Computed values

At the PBEsol+DMFT level, NiCo7 (No. 71) shows an electronic heat capacity coefficient of 131.04 mJ/(mol K²).

At the r2SCAN+rVV10 level, PbCl3F4 (P-1) shows an E_hull of 52 meV/atom, an E_coh per atom of 2.66 eV/atom, a D(E_F) of 0.19 per eV per atom, a γ_band of 3.60 mJ/(mol K²), a D_calc of 4.06 g/cm3 and a spin-orbit-corrected formation energy per atom of -1.305 eV/atom.

At the r2SCAN level, Al2Ir6B (No. 225) shows an E_hull of 87 meV/atom, an E_coh per atom of 6.68 eV/atom, a D(E_F) of 0.45 per eV per atom, a γ_band of 9.45 mJ/(mol K²), a D_calc of 16.6 g/cm3 and a spin-orbit-corrected formation energy per atom of -0.412 eV/atom.

According to PBEsol+DMFT, Cu3Rh2 (No. 139) has an electronic heat capacity coefficient of 28.815 mJ/(mol K²).

At the PBEsol+DMFT level, tetragonal SRO (SrRuO3) (No. 140) (at 4.5 GPa) shows an electronic heat capacity coefficient of 36.865 mJ/(mol K²). In experiments on SrRuO3 (Pnma), the Sommerfeld coefficient is 30 mJ/(mol K²) (from 1 to 7 K, by relaxation calorimetry, on a polycrystal).

At the r2SCAN+rVV10 level, AmI4 (No. 2) shows an E_hull of 28 meV/atom, an E_coh per atom of 2.74 eV/atom, a D(E_F) of 0.20 per eV per atom, a γ_band of 2.35 mJ/(mol K²), a D_calc of 6.04 g/cm3 and a spin-orbit-corrected formation energy per atom of -1.060 eV/atom.

At the r2SCAN level, Ga6MnSm2 (No. 225) shows an E_hull of 0.0 meV/atom, a D(E_F) of 0.25 per eV per atom, a γ_band of 5.22 mJ/(mol K²), a D_calc of 7.53 g/cm3 and a M_tot (excl. 4f) of 2.66 μB per formula unit.

At the r2SCAN level, ZnNi8Si2 (No. 12) shows an E_hull of 64 meV/atom, an E_coh per atom of 4.67 eV/atom, a D(E_F) of 0.60 per eV per atom, a γ_band of 15.6 mJ/(mol K²) and a D_calc of 8.30 g/cm3.

According to r2SCAN, CoLaGe (No. 129) has an entropy of lattice vibrations at 50 K of 11.4 J/(mol K), an entropy of lattice vibrations at 100 K of 38.4 J/(mol K), an entropy of lattice vibrations at 200 K of 81.0 J/(mol K), an entropy of lattice vibrations at 298 K of 108.9 J/(mol K), an entropy of lattice vibrations at 600 K of 159.9 J/(mol K) and an entropy of lattice vibrations at 1000 K of 198.0 J/(mol K).

According to r2SCAN+rVV10, In7S10 (No. 155) has a C_v(50 K) of 138 J/(mol K), a C_v(100 K) of 241 J/(mol K), a C_v(200 K) of 350 J/(mol K), a C_v(298 K) of 388 J/(mol K), a C_v(600 K) of 415 J/(mol K) and a C_v(1000 K) of 420 J/(mol K).

At the r2SCAN level, AlRh4MgSc2 (No. 123) shows an E_hull of 3 meV/atom, an E_coh per atom of 5.40 eV/atom, a D(E_F) of 0.30 per eV per atom, a γ_band of 5.76 mJ/(mol K²) and a D_calc of 7.55 g/cm3.

According to r2SCAN, GaCd2Pt (No. 194) has an E_hull of 0.0 meV/atom, an E_coh per atom of 3.08 eV/atom, a D(E_F) of 0.18 per eV per atom, a γ_band of 1.72 mJ/(mol K²), a D_calc of 10.97 g/cm3 and a spin-orbit-corrected formation energy per atom of -0.404 eV/atom.

According to r2SCAN, TaNb2 (Cmmm) has an E_hull of 5 meV/atom, an E_coh per atom of 6.94 eV/atom, a D(E_F) of 1.34 per eV per atom, a γ_band of 9.51 mJ/(mol K²), a D_calc of 11.26 g/cm3 and a spin-orbit-corrected formation energy per atom of 0.001 eV/atom.

According to r2SCAN, Sn3CoY3 (No. 12) has an E_hull of 56 meV/atom, an E_coh per atom of 4.51 eV/atom, a D(E_F) of 0.56 per eV per atom, a γ_band of 9.24 mJ/(mol K²), a D_calc of 6.54 g/cm3 and a spin-orbit-corrected formation energy per atom of -0.677 eV/atom.

At the r2SCAN level, AlMnSi (No. 107) shows a C_v(50 K) of 3.0 J/(mol K), a C_v(100 K) of 19.8 J/(mol K), a C_v(200 K) of 48.9 J/(mol K), a C_v(298 K) of 60.9 J/(mol K), a C_v(600 K) of 71.1 J/(mol K) and a C_v(1000 K) of 73.5 J/(mol K).

At the r2SCAN+rVV10 level, vanadium disulfide (VS2) (No. 194) shows an E_hull of 22 meV/atom, an E_coh per atom of 4.74 eV/atom, a D(E_F) of 0.24 per eV per atom, a γ_band of 1.74 mJ/(mol K²) and a D_calc of 3.65 g/cm3.

At the r2SCAN level, WPdAu (P4/nmm) shows an E_hull of 60 meV/atom, an E_coh per atom of 5.18 eV/atom, a D(E_F) of 0.42 per eV per atom, a γ_band of 2.97 mJ/(mol K²), a D_calc of 16.84 g/cm3 and a spin-orbit-corrected formation energy per atom of -0.011 eV/atom.

At the r2SCAN level, SrN2 (I4/mmm) shows an E_hull of 0.0 meV/atom, an E_coh per atom of 4.45 eV/atom, a D(E_F) of 0.04 per eV per atom, a γ_band of 0.27 mJ/(mol K²) and a D_calc of 4.15 g/cm3.

At the r2SCAN level, Pt2RuNi (No. 47) shows an E_hull of 83 meV/atom, an E_coh per atom of 5.59 eV/atom, a D(E_F) of 1.09 per eV per atom, a γ_band of 10.28 mJ/(mol K²), a D_calc of 16.47 g/cm3 and a spin-orbit-corrected formation energy per atom of -0.011 eV/atom.

At the r2SCAN level, calcium dodecahydro-closo-dodecaborate (CaB12H12) (No. 15) shows an entropy of lattice vibrations at 50 K of 20 J/(mol K), an entropy of lattice vibrations at 100 K of 50 J/(mol K), an entropy of lattice vibrations at 200 K of 108 J/(mol K), an entropy of lattice vibrations at 298 K of 175 J/(mol K), an entropy of lattice vibrations at 600 K of 398 J/(mol K) and an entropy of lattice vibrations at 1000 K of 632 J/(mol K).

At the r2SCAN+rVV10 level, AlPoBr (No. 14) shows an entropy of lattice vibrations at 50 K of 29.7 J/(mol K), an entropy of lattice vibrations at 100 K of 60.3 J/(mol K), an entropy of lattice vibrations at 200 K of 101.4 J/(mol K), an entropy of lattice vibrations at 298 K of 128.4 J/(mol K), an entropy of lattice vibrations at 600 K of 178.8 J/(mol K) and an entropy of lattice vibrations at 1000 K of 216.6 J/(mol K).

According to r2SCAN, Ag3Mg4 (No. 148) has an E_hull of 6 meV/atom, an E_coh per atom of 2.39 eV/atom, a D(E_F) of 0.28 per eV per atom, a γ_band of 4.62 mJ/(mol K²) and a D_calc of 5.40 g/cm3.

At the r2SCAN+rVV10 level, Bi3OTe3 (No. 176) shows an E_hull of 133 meV/atom, an E_coh per atom of 2.96 eV/atom, a D(E_F) of 0.17 per eV per atom, a γ_band of 2.80 mJ/(mol K²), a D_calc of 7.51 g/cm3 and a spin-orbit-corrected formation energy per atom of -0.321 eV/atom.

At the r2SCAN+U level, FeTi2O5 (C2/c) shows an entropy of lattice vibrations at 50 K of 5.6 J/(mol K), an entropy of lattice vibrations at 100 K of 27.2 J/(mol K), an entropy of lattice vibrations at 200 K of 85.6 J/(mol K), an entropy of lattice vibrations at 298 K of 140.0 J/(mol K), an entropy of lattice vibrations at 600 K of 259.2 J/(mol K) and an entropy of lattice vibrations at 1000 K of 356.0 J/(mol K).

According to r2SCAN, PdLa2CaO6 (No. 14) has an entropy of lattice vibrations at 50 K of 17 J/(mol K), an entropy of lattice vibrations at 100 K of 59 J/(mol K), an entropy of lattice vibrations at 200 K of 148 J/(mol K), an entropy of lattice vibrations at 298 K of 222 J/(mol K), an entropy of lattice vibrations at 600 K of 377 J/(mol K) and an entropy of lattice vibrations at 1000 K of 500 J/(mol K).

According to PBEsol+DMFT, PtNiSi4 (No. 123) has an electronic heat capacity coefficient of 4.500 mJ/(mol K²).

At the r2SCAN level, IrSc3Y3Te2 (No. 189) shows an E_hull of 8 meV/atom, an E_coh per atom of 5.01 eV/atom, a D(E_F) of 0.76 per eV per atom, a γ_band of 16.20 mJ/(mol K²), a D_calc of 6.37 g/cm3 and a spin-orbit-corrected formation energy per atom of -0.994 eV/atom.

At the r2SCAN level, Zn6PdCa12 (No. 204) shows an E_hull of 83 meV/atom, an E_coh per atom of 2.16 eV/atom, a D(E_F) of 0.83 per eV per atom, a γ_band of 37.2 mJ/(mol K²) and a D_calc of 2.90 g/cm3.

According to PBEsol+DMFT, B2 rhodium aluminide (RhAl) has an electronic heat capacity coefficient of 1.178 mJ/(mol K²).

At the r2SCAN level, FeSc4Se (No. 62) shows an E_hull of 74 meV/atom, an E_coh per atom of 4.46 eV/atom, a D(E_F) of 0.64 per eV per atom, a γ_band of 9.00 mJ/(mol K²) and a D_calc of 4.27 g/cm3.

According to r2SCAN+rVV10, potassium binoxalate (KHC2O4) (No. 14) has an entropy of lattice vibrations at 50 K of 17.6 J/(mol K), an entropy of lattice vibrations at 100 K of 50.4 J/(mol K), an entropy of lattice vibrations at 200 K of 104.0 J/(mol K), an entropy of lattice vibrations at 298 K of 144.8 J/(mol K), an entropy of lattice vibrations at 600 K of 236.8 J/(mol K) and an entropy of lattice vibrations at 1000 K of 320.8 J/(mol K).

According to harmonic phonons in HSE06 (as a correction to r2SCAN's), aluminium arsenate (AlAsO4) (No. 82) has a HSE06 vibrational entropy S_vib at 298 K of 105.6 J/(mol K), a heat capacity at 298 K in the harmonic approximation (HSE06) of 99.0 J/(mol K), an upper-to-lower edge frequency ratio of the lowest phonon band gap (HSE06, 1 if no gap) of 1.05, a HSE06 hybrid-functional frequency of the top Gamma-point mode excluding the LO shift of 1012 cm⁻¹, a HSE06 most negative phonon frequency (0 if no imaginary modes) of 0 cm⁻¹ and a lowest zone-center optical phonon frequency (HSE06, imaginary shown as negative) of 131 cm⁻¹.